Computed values

Ba3Bi2TeO9 in P-3c1 was studied in HSEsol, where its calculated smallest valence-to-conduction band separation at the same k-point equals 3.15 eV. Within r2SCAN+U, lithium iron silicate (Li<sub>2</sub>FeSiO<sub>4</sub>) in No. 14 is found to have a calculated smallest valence-to-conduction band separation at the same k-point of 3.02 eV. Within HSE06, RbIrCdH6 in P312 is found to have a calculated smallest valence-to-conduction band separation at the same k-point of 4.28 eV, a calculated E<sub>g</sub> (with SOC) of 3.67 eV and a calculated lowest direct energy gap with spin–orbit effects of 3.89 eV. Ag2RuO2F4 in C2/m was studied in HSE06, where its calculated smallest valence-to-conduction band separation at the same k-point equals 2.07 eV and its calculated E<sub>g</sub> (with SOC) equals 1.96 eV. Within HSE06, Ti<sub>3</sub>V<sub>2</sub>WP<sub>6</sub>O<sub>24</sub> in No. 146 is found to have a calculated smallest valence-to-conduction band separation at the same k-point of 1.08 eV. Ag2HgGeSe3S in P1 was studied in HSE06, where its calculated smallest valence-to-conduction band separation at the same k-point equals 1.34 eV and its calculated E<sub>g</sub> (with SOC) equals 1.29 eV. In<sub>2</sub>MnF<sub>5</sub> in No. 60 was studied in HSE06, where its calculated smallest valence-to-conduction band separation at the same k-point equals 0.50 eV. Within HSE06, Cu3(OH)2F4 in P21/c is found to have a calculated smallest valence-to-conduction band separation at the same k-point of 4.61 eV. Within HSE06, SnInRbF<sub>6</sub> in No. 149 is found to have a calculated smallest valence-to-conduction band separation at the same k-point of 5.15 eV, a calculated E<sub>g</sub> (with SOC) of 4.77 eV and a calculated lowest direct energy gap with spin–orbit effects of 5.12 eV. C<sub>13</sub>H<sub>11</sub>N<sub>3</sub>O<sub>2</sub>S in No. 2 was studied in HSE06, where its calculated smallest valence-to-conduction band separation at the same k-point equals 4.09 eV and its calculated E<sub>g</sub> (with SOC) equals 4.01 eV. CsGdSe$_{2}$TeZn in Cmcm was studied in HSE06, where its calculated smallest valence-to-conduction band separation at the same k-point equals 2.83 eV and its calculated E<sub>g</sub> (with SOC) equals 2.47 eV. V<sub>2</sub>Ca<sub>2</sub>SrO<sub>8</sub> in No. 148 was studied in r2SCAN+U, where its calculated smallest valence-to-conduction band separation at the same k-point equals 4.18 eV. K3FeO4 in Pnma was studied in HSE06, where its calculated smallest valence-to-conduction band separation at the same k-point equals 2.05 eV. ZrBaLi<sub>2</sub>F<sub>8</sub> in No. 82 was studied in HSE06, where its calculated smallest valence-to-conduction band separation at the same k-point equals 8.45 eV and its calculated E<sub>g</sub> (with SOC) equals 8.34 eV. Within HSE06, Cs2CuMnS4 in Fddd is found to have a calculated smallest valence-to-conduction band separation at the same k-point of 1.01 eV. C<sub>12</sub>H<sub>10</sub>ClIN<sub>2</sub> in No. 2 was studied in HSE06, where its calculated smallest valence-to-conduction band separation at the same k-point equals 2.54 eV, its calculated E<sub>g</sub> (with SOC) equals 2.28 eV and its calculated lowest direct energy gap with spin–orbit effects equals 2.28 eV. Within HSE06, CsRb2Np3S8 in R3m is found to have a calculated smallest valence-to-conduction band separation at the same k-point of 1.46 eV. MgCd4O5 in I4/m was studied in HSE06, where its calculated smallest valence-to-conduction band separation at the same k-point equals 2.59 eV. cadmium polonide (CdPo) in No. 216 was studied in HSE06, where its calculated smallest valence-to-conduction band separation at the same k-point equals 0.18 eV. Within HSE06, C<sub>8</sub>H<sub>10</sub>MnN<sub>12</sub> in No. 2 is found to have a calculated smallest valence-to-conduction band separation at the same k-point of 3.03 eV. Within HSE06, YLa<sub>2</sub>B<sub>10</sub>O<sub>19</sub> in No. 5 is found to have a calculated smallest valence-to-conduction band separation at the same k-point of 0.37 eV. VCu<sub>2</sub>RbS<sub>4</sub> in No. 40 was studied in AM05, where its calculated smallest valence-to-conduction band separation at the same k-point equals 1.25 eV. Experiment gives it a band gap of 1.45 eV (optical measurement). NaBiSi2O6 in C2/c was studied in HSE06, where its calculated smallest valence-to-conduction band separation at the same k-point equals 5.11 eV, its calculated E<sub>g</sub> (with SOC) equals 4.65 eV and its calculated lowest direct energy gap with spin–orbit effects equals 4.65 eV. Sn<sub>2</sub>AgYSe<sub>4</sub> in No. 10 was studied in HSE06, where its calculated smallest valence-to-conduction band separation at the same k-point equals 1.03 eV, its calculated E<sub>g</sub> (with SOC) equals 0.89 eV and its calculated lowest direct energy gap with spin–orbit effects equals 0.98 eV. Within HSE06, ReRbCsS<sub>4</sub> in No. 11 is found to have a calculated smallest valence-to-conduction band separation at the same k-point of 0.73 eV. Within HSE06, Sr<sub>3</sub>S<sub>2</sub>I<sub>2</sub> in No. 12 is found to have a calculated smallest valence-to-conduction band separation at the same k-point of 4.24 eV, a calculated E<sub>g</sub> (with SOC) of 3.84 eV and a calculated lowest direct energy gap with spin–orbit effects of 4.10 eV. BCN in No. 6 was studied in HSE06, where its calculated smallest valence-to-conduction band separation at the same k-point equals 1.01 eV. Within HSE06, Cd2SiO4 in Fd-3m is found to have a calculated smallest valence-to-conduction band separation at the same k-point of 2.88 eV. K2PtCl6-type RhCs<sub>2</sub>Cl<sub>6</sub> was studied in HSE06, where its calculated smallest valence-to-conduction band separation at the same k-point equals 1.59 eV. Within r2SCAN+U+rVV10, Cs3CuBr5 in I422 is found to have a calculated smallest valence-to-conduction band separation at the same k-point of 0.67 eV. Within GW (G0W0 from r2SCAN), Li<sub>2</sub>SO<sub>4</sub>·H<sub>2</sub>O in No. 4 is found to have a calculated smallest valence-to-conduction band separation at the same k-point of 9.80 eV, a Z<sub>VBM</sub> of 0.82 and a spectral weight of the quasiparticle peak at the CBM of 0.89. Within HSE06, AlZnSrF<sub>7</sub> in No. 15 is found to have a calculated smallest valence-to-conduction band separation at the same k-point of 7.98 eV.